Calculated properties

V7Fe in I4/mmm by MACE-MPA-0 (machine-learned potential) -> compression modulus 219 GPa
Ti4NiAg in Cmmm by HSE06 -> compression modulus 137 GPa
CdAlInSeTe3 in P1 by PBEsol -> compression modulus 29 GPa
RbTbSe2 in R-3m by r2SCAN+rVV10 -> compression modulus 42 GPa
BaCoSi in P4/nmm by r2SCAN+rVV10 -> compression modulus 33 GPa
Hf3SiO8 in Immm by PBEsol -> compression modulus 233 GPa
ordered La3SiTe1.5Se0.5 in C2/m by r2SCAN+rVV10 -> compression modulus 61 GPa
Sc6Pd5Ag in Immm by r2SCAN -> compression modulus 116 GPa
Ag2ZnSiSeS3 in Cm by r2SCAN+rVV10 -> compression modulus 69 GPa
ordered Hf0.5Zr0.5GeSb in P4mm by r2SCAN -> compression modulus 107 GPa
BaAl2Se2S2 in Cccm by r2SCAN+rVV10 -> compression modulus 36 GPa
RhBiAs in P21/c by r2SCAN -> compression modulus 115 GPa
ScIrGa5 in P4/mmm by r2SCAN -> compression modulus 107 GPa
NH4VBP2O8(OH) in P21/c by r2SCAN+U -> compression modulus 46 GPa
Sr2Pd4P3 in I-4m2 by r2SCAN -> compression modulus 105 GPa
Ca2MgPt4Al3 in P-4m2 by r2SCAN -> compression modulus 108 GPa
LaAg4Si2 in Cmmm by r2SCAN -> compression modulus 97 GPa
La4Pd3Si in Pmm2 by r2SCAN -> compression modulus 67 GPa
ZrSnSe4 in Imm2 by r2SCAN -> compression modulus 21 GPa
Fe2P in P-62m by r2SCAN -> compression modulus 226 GPa; vs experiment: bulk modulus = 165 GPa (powder)
CrRh2Ir5 in I4/mmm by r2SCAN -> compression modulus 318 GPa
MoWAl in I4mm by PBEsol -> compression modulus 215 GPa
YMnGa in P-62m by r2SCAN -> compression modulus 74 GPa
Ta2Sb4O11 in P-1 by r2SCAN -> compression modulus 57 GPa